Task: estimate the r2SCAN meta-GGA result for Ca8RhAg2 [No. 12].
Answer: imaginary part of the dielectric constant due to interband transitions at 3 eV 3.4 and imaginary part of the dielectric constant due to interband transitions at 5 eV 2.3

Task: estimate the r2SCAN meta-GGA result for CaYPd2In4 [No. 38].
Answer: 3d-projected local density of states at the Fermi level per eV per calcium atom 0.32, 4d-projected local density of states at the Fermi level per eV per yttrium atom 0.77, 4d-projected local density of states at the Fermi level per eV per palladium atom 0.15, 5s-projected local density of states at the Fermi level per eV per indium atom 0.055 and 5p-projected local density of states at the Fermi level per eV per indium atom 0.40

Q: What does HSE03+SOC give for ordered Ge1.5Si1.5C [No. 8]?
A: The calculated band-gap energy is 0.0 eV.

Task: estimate the GGA-PBEsol result for LaY3Rh4 [Cm].
Answer: D(E) averaged from about 0.4 eV below to about 0.4 eV above E_F 0.454 states/eV per atom, Hill shear modulus 27.78 GPa, modulus of elasticity (Hill average) 76.20 GPa, largest normal-mode wavenumber at the simulation cell's Brillouin-zone center 173.4 1/cm, mixing enthalpy with respect to Cmcm LaRh and Cmcm YRh 5.197 meV per atom and ν_H 0.372

Experiment gives CaAl2O4 (P21/c) a volume of 12.76 Å³/atom (diffraction).
Q: What does r2SCAN meta-GGA give for CaAl2O4 [R-3m]?
A: The cell volume per atom is 11 A^3/atom.

Q: What does r2SCAN meta-GGA give for Mg2ZrRh4Ga [P4/mmm]?
A: The reflectance at 450 nm is 50 %, the reflectance at 550 nm is 51 %, the reflectance at 633 nm is 54 % and the reflectance at 650 nm is 54 %.

Task: estimate the r2SCAN meta-GGA result for Pd3Pt4Zn2 [No. 12].
Answer: cell volume per atom 15 A^3/atom

Task: estimate the r2SCAN meta-GGA result for Ti4CrBi2 [No. 140].
Answer: slope of ln(magnetic moment) vs. ln(volume) 6.41 and hydrostatic bulk modulus 71.4 GPa

Task: estimate the r2SCAN meta-GGA result for CuNb2O6 [P-1].
Answer: specific heat capacity at constant volume c_V (T = 298 K) 0.486 kJ/(kg K)

Q: What does r2SCAN+rVV10 give for CsGeI3 (cesium germanium iodide) [No. 12]?
A: The convex hull distance ΔE_hull is 0.0 meV per atom, the energy of cohesion is 2.77 eV per atom, the density is 4.71 g/cm3 and the formation energy per atom including spin-orbit coupling is -0.914 eV per atom.

Q: What does r2SCAN meta-GGA give for Y6C2NS3 [No. 12]?
A: The bare plasma frequency ω_pl is 3.36 eV, the rms Fermi velocity ⟨v_F²⟩^(1/2) is 7.05 ×10⁵ m/s, the interconnect figure of merit ρλ is 31.6 ×10⁻¹⁶ Ω m², the lowest free-carrier plasma energy is 2.96 eV, the maximum plasma energy ħω_p is 3.68 eV and the ρλ along the most favorable axis is 27.2 ×10⁻¹⁶ Ω m².

Task: estimate the r2SCAN meta-GGA result for Ti3PdC [I4/mcm].
Answer: n(Ti 3d) per atom summed over filled states 2.8, mean energy of the filled titanium 3d states measured from the Fermi level -2.13 eV, n(Pd 4d) per atom summed over filled states 9.1, mean energy of the filled palladium 4d states measured from the Fermi level -3.77 eV, n(C 2p) per atom summed over filled states 3.5 and mean energy of the filled carbon 2p states measured from the Fermi level -3.60 eV

Q: What does r2SCAN meta-GGA give for Ta7O16(BO3) [Pm] (temperature: 300)?
A: The lattice thermal conductivity κ_L in the c direction at 300 K from the phonon BTE with the r2SCAN functional is 1.34 W/m·K.

Q: What does r2SCAN meta-GGA give for La3PdSn3Ge2 [No. 189]?
A: The DOS at the Fermi level (SOC included) is 0.48 per eV per atom.

Q: What does r2SCAN meta-GGA give for c-Zr3N4 [I-43d]?
A: The n(Zr 4d) per atom summed over filled states is 2.1, the centre of gravity of the occupied Zr 4d states with respect to the top of the valence band is -3.53 eV, the n(N 2p) per atom summed over filled states is 4.1 and the centre of gravity of the occupied N 2p states with respect to the top of the valence band is -3.05 eV.

Task: estimate the HSE06 hybrid DFT result for Sr2AuAs [No. 166].
Answer: conduction-band effective mass 0.24 mₑ

Task: estimate the r2SCAN+rVV10 result for HfHSBr [R3m].
Answer: conduction-band effective mass 0.93 mₑ

Q: What does r2SCAN+rVV10 give for CaHfBr6 [No. 162]?
A: The cell volume per atom is 34 A^3/atom.

Task: estimate the DFT-LDA result for MgY3C [No. 221] (remark: doubtful: the average over energy may be far from the value at the Fermi level itself, and can even change the other way).
Answer: D(E) averaged from about 0.2 eV below to about 0.2 eV above E_F 1.406 states/eV per atom

Q: What does DFT-LDA give for Ta3Cr [No. 123] (+2% biaxial strain in the (100) plane)?
A: The min. optical phonon freq. at Γ (imag. as negative) is 93.06 1/cm.

Task: estimate the PBE0 result for a lanthanum–tungsten defect pair (La_Hf–W_Hf) in ordered Hf0.5Zr0.5O2 [No. 7] (an ordered alloy) (remark: some electrons of La_Hf–W_Hf(-5) may be the host's own; La_Hf–W_Hf(-5) may not be converged; some electrons of W_Hf(-4) may be the host's own).
Answer: E_bind for (La_Hf–W_Hf)^5- formed from La_Hf^- + W_Hf^4- (positive means attraction) 0.05 eV

Task: estimate the r2SCAN+rVV10 with HSE06 band edges result for Pm-3m HoRh(110) on P41212 SiO2(100) (remark: this method failed a lab check: a barrier's change between two metals on one substrate; 4f levels left out).
Answer: n-SBH 2.73 eV and p-SBH 4.82 eV

Task: estimate the r2SCAN+rVV10 result for BiPS4 (bismuth thiophosphate) [No. 14].
Answer: ratio of bulk to shear moduli (K/G) 2.09, longitudinal acoustic velocity 2.88 km/s, shear sound velocity 1.55 km/s, average acoustic velocity 1.73 km/s, θ_Debye 177 K and theoretical minimum κ_L 0.39 W/m·K

Q: What does r2SCAN with HSE06 band edges give for oxygen on the fluorine site in ZnRhF5 [No. 15] (site 4e at 0 0.12 0.25) (remark: further charges may be stable)?
A: The trap level E_t − E_v (0/−) is 2.40 eV and the trap depth E_c − E_t (0/−) is 0.83 eV.